[PBEsol] ReMoS₃Te [P3m1] (remark: doubtful: it includes the strain energy of another functional's geometry): formation energy from the elements = -0.53 eV/atom
[r²SCAN] Bi₂Pd₈Sc [Immm]: average volume per atom = 17.6 Å^3/atom
[r²SCAN+U] V₃ZnO₈ [Iba2], 300 K: κph ∥ a = 1.7 W m⁻¹ K⁻¹, lattice contribution to the b-axis thermal conductivity = 2.0 W m⁻¹ K⁻¹, lattice thermal conductivity along the c axis = 2.5 W m⁻¹ K⁻¹
[r²SCAN] ordered Ba₀.₅Sr₀.₅Cu₅ [Pmmm]: product of resistivity and electron mean free path along the least favourable axis = 21.5 ×10⁻¹⁶ Ω m²
[r²SCAN+rVV10] tetragonal CuGaS₂(101) covered by cubic KH(110): work per unit area to separate the interface into two free surfaces = 1.09 J/m^2, smallest cross-interface atomic separation = 1.56 Å, interfacial dipole = -2.07 eV
[HSE06] ordered Hf₀.₅Zr₀.₅O₂ [Pc], pair made of a substitutional Y impurity at the Zr site and a substitutional La impurity at the Zr site, ordered mixed crystal: binding energy Eb (Fermi level in the middle of the gap, positive if bound) = -0.15 eV, binding energy Eb (Fermi level at the conduction band minimum, positive if bound) = -0.15 eV, binding energy Eb (neutral defects, positive if bound) = 0.66 eV
[r²SCAN with HSE06 band edges] GaAl3N4 [Pm], interstitial H, in the growth that favours it most: defect formation energy E^f for a mid-gap Fermi level = 2.33 eV
[r²SCAN+rVV10] C₇H₇ClN₄O [P-1]: E above hull = 379 meV/atom, cohesive energy (E_coh) = 4.72 eV/atom, crystallographic density Dx = 1.63 g cm⁻³
[r²SCAN+rVV10] CsEr2Ag3Te5 [Cmcm]: single-crystal elastic constant C11 = 74.0 GPa, single-crystal elastic constant C12 = 35.8 GPa, single-crystal elastic constant C13 = 17.6 GPa, single-crystal elastic constant C22 = 60.1 GPa, single-crystal elastic constant C23 = 20.7 GPa, single-crystal elastic constant C33 = 74.5 GPa
[r²SCAN+rVV10] ScCdTlTe₃ [P2₁/m]: mean Bader atomic volume of thallium = 31.9 Å^3, mean Bader atomic volume of cadmium = 20.8 Å^3, mean Bader atomic volume of scandium = 12.2 Å^3, mean Bader atomic volume of tellurium = 42.1 Å^3
[r²SCAN] Sr₃Se₂O₆I₂ [C2]: average volume per atom = 21.5 Å^3/atom
[r²SCAN+rVV10] cubic BeTe(100) covered by tetragonal ZnSnAs₂(100), coincidence cell 2: reversible work per unit area to separate the interface into two free surfaces = 1.67 J/m^2, min. cross-interface atomic distance = 2.23 Å, interfacial dipole = -0.75 eV
[r²SCAN] Sc₃GeN [P4/mbm]: dNN(Sc–N) = 2.19 Å, dNN(Sc–Ge) = 2.83 Å
[r²SCAN] FeB-type ZrGe: K0 = 132 GPa
[r²SCAN] Gd2S3-type Y₂O₃: average volume per atom = 12.8 Å^3/atom [observed: Y2O3 (Ia-3): volume = 14.87 Å³/atom (diffraction)]
[ensemble Monte Carlo (on r²SCAN's valleys corrected by HSE06)] brownmillerite Sr2In2O5 [Ima2]: peak electron drift velocity = 2.03 10⁷ cm/s, electric field to reach 90% of the maximum electron drift velocity = 350 kV/cm, electron drift mobility in the field direction from Monte Carlo simulation = 130 cm²/Vs, average electron energy at 300 kV/cm = 0.148 eV, electron v_avg from x = 0 to 50 nm under an applied field of 300 kV/cm = 1.604 10⁷ cm/s, electron drift velocity at 300 kV/cm = 1.68 10⁷ cm/s
[r²SCAN+rVV10 with HSE06 band edges] Sn₂BeMgAs₄ [I-4], substitutional vanadium impurity at the Sn site, crystallographic site 2d, (x, y, z) = (0, 0.5, 0.75): ZPL (e⁻ capture at q = 0) = 0.92 eV, relaxation energy for electron capture in charge state 0 = 0.16 eV, mean phonon energy ħω for electron capture at q = 0 = 29 meV, HR factor S, lower limit (e⁻ capture, charge state 0) = 5.3, classical electron capture barrier for charge state 0 = 0.93 eV, PL band maximum ħω_max for radiative capture of a CBM electron in charge state 0 = 0.76 eV
[r²SCAN] orthorhombic ReO₂: E above hull = 0.0 meV/atom, cohesive energy (E_coh) = 6.05 eV/atom, crystallographic density Dx = 11.61 g cm⁻³, ΔHf (incl. SOC) = -1.621 eV/atom [observed: density = 11.4 g/cm³ (orthorhombic, high-temperature form), formation enthalpy = -449 kJ/mol (orthorhombic, 298 K)]
[r²SCAN+rVV10] C₂H₂F₃NO [P2₁2₁2₁]: electron effective mass along the c axis = 9.7 m₀, electron effective mass along [100] = 14 m₀, effective electron mass in the b direction = 20 m₀
[r²SCAN+rVV10] SnCa₅Se₆ [C2/m]: single-crystal elastic constant C44 = 43.8 GPa, single-crystal elastic constant C55 = 43.9 GPa, single-crystal elastic constant C66 = 34.6 GPa, single-crystal elastic constant C15 = -13.0 GPa, single-crystal elastic constant C25 = 13.0 GPa, single-crystal elastic constant C35 = 0.0 GPa
[optB88-vdW] Mo₂V₃Nb₂(0001) slab [R-3m], thickness t = 18.7 Å: E_vac − EF = 3.55 eV
[r²SCAN with HSE06 band edges] 3R-InCuO₂, substitutional Nd impurity at the In site, defect formation energy minimized over growth conditions: defect formation energy E^f for a mid-gap Fermi level = 0.79 eV
[r²SCAN] OsLa₆O₁₂ [R-3]: valence-band effective DOS at 300 K = 3.3e+20 cm⁻³, energy separation to the next valence band of the same spin = 0.00 eV, absolute VBM↑–VBM↓ separation = 1.16 eV
[r²SCAN+rVV10] ordered Sb₂Se₁.₅S₁.₅ [P2₁/m]: E above hull = 1 meV/atom, cohesive energy (E_coh) = 3.15 eV/atom, crystallographic density Dx = 5.16 g cm⁻³, ΔHf (incl. SOC) = -0.293 eV/atom